DFT results

Compound, Space group, Case, Method, Remark, Result, lab value
At3KNa2, P-3m1, -, TM, -, calculated smallest direct gap 2.837 eV, -
RaHCl, P4/nmm, -, r2SCAN+rVV10, -, mean Bader charge (Ra) 1.56 e; mean Bader charge (H) -0.72 e; mean Bader charge (Cl) -0.84 e, -
C4H11AuBIN2, P-1, -, r2SCAN+rVV10, -, hole mass (along a) 0.19 m_e; hole mass (along c) 2.1 m_e, -
amorphous Si36.36N18.18O45.45 (at.%), -, Co at an interstitial site, HSE, this method missed its lab check in oxides; a learned potential made the glass; HSE06 spreads holes too much in silica, standard deviation over sites of the vertical level above valence band (charge +2 to +1) 0.42 eV; standard deviation over sites of the vertical level above valence band (charge +1 to +2) 0.46 eV; standard deviation over sites of the vertical level above valence band (charge 0 to +1) 0.88 eV, -
rock-salt HLi, -, -, GGA-PBEsol, -, energy of formation -0.45 eV/atom, "formation enthalpy -90.64 kJ/mol, or -0.4697 eV/atom (298 K, calorimetric)"
Au3Br4Cs8F, R-3m, -, r2SCAN+rVV10, -, energy above hull 97 meV/atom; cohesive energy 2.95 eV/atom; density 4.74 g/cm³; formation energy with spin-orbit coupling -1.393 eV/atom, -
Ga2Ir, Cmcm, "neutral Ga monovacancy, site 8f at 0 0.44 0.61, Ga-rich", r²SCAN, -, unrelaxed formation energy 2.46 eV; change of net moment 0.0 μB, -
GaAlSb2, Pca21, "(100) surface, 15.0 Å film", r²SCAN, -, surface energy 0.47 J/m2, -
Co3F12Na5, P-62m, -, HSE, -, sizes of the largest moments within atomic spheres (Co) 2.84 μB, -
I41md NbAs(001) on R3c ZnSnO3(11-20), -, -, r2SCAN+rVV10, -, shortest distance across 2.02 Å, -
AuScTe2, R-3m, -, BEEF-vdW, -, volume 34.0 Å³/atom, -
PtS2, R-3m, "As on S's site, in the growth that favours it most", r2SCAN+rVV10 with HSE06 band edges, further charges may be stable, formation energy with Fermi level in mid gap 1.21 eV, -
Nb2NiO9Sr3, P-3m1, -, r2SCAN+U, has imaginary modes, most imaginary phonon frequency -131 cm-1; highest phonon frequency 861 cm-1, -
TiCu4Au, F-43m, -, r²SCAN, "metallic, and in good metals electrons carry most of the heat", bulk over shear modulus 2.27; longitudinal sound speed 5.03 km/s; transverse sound speed 2.65 km/s; mean sound speed 2.96 km/s; Debye temperature 375 K; minimum lattice thermal conductivity 1.0 W/(m K), -
HfMoGe, Pnma, "+4.5% biaxial strain in the (100) plane, other dimensions held", GGA-PBEsol, -, lowest optical phonon at the zone centre (negative if imaginary) 69.75 cm⁻¹, -
BaCuS3Sc, Cmcm, -, HSE, -, calculated band gap 1.77 eV, "optical gap 2.06 eV (at an unstated temperature, by diffuse reflectance, on a powder)"
F32OPb8Y6, R-3, -, r²SCAN, -, volume 14.6 Å³/atom, volume 14.33 Å³/atom (diffraction)
SrSn2GeBr8, P2/m, -, r2SCAN+rVV10, -, energy of formation -1.11 eV/atom, -
H8LuN4Rb, C2/c, -, r²SCAN, -, quadrupole coupling size (Lu) 434 MHz; highest NQR line (Lu) 85.3 MHz, -
Ge2La2Pd5, P4/mmm, "neutral Pd monovacancy (12-fold site), 36-atom cell", r²SCAN, -, density of states within about 0.4 eV of the Fermi level 0.444 states/eV per atom, -
Hf2O5Se2Y2, I4/mmm, Hf monovacancy, r2SCAN with HSE06 band edges, further charges may be stable, unpaired electrons (charge -3) 1; unpaired electrons (charge -4) 0.00, -
Al3Hf2Zr2, P6/mmm, -, MACE-MPA-0 (machine-learned potential), -, elastic constant C44 40.03 GPa; Poisson's ratio (Hill average) 0.298; longitudinal speed of sound in a polycrystal 4.855 km/s; transverse speed of sound in a polycrystal 2.604 km/s; elastic Debye temperature 322.2 K, -
Sb2SnTe3, P3m1, -, r²SCAN, without spin-orbit coupling, calculated band gap 0.00 eV, -
Ga8Yb3, Immm, -, r²SCAN, -, mean Bader charge (Yb) 1.39 e; mean Bader charge (Ga) -0.52 e, -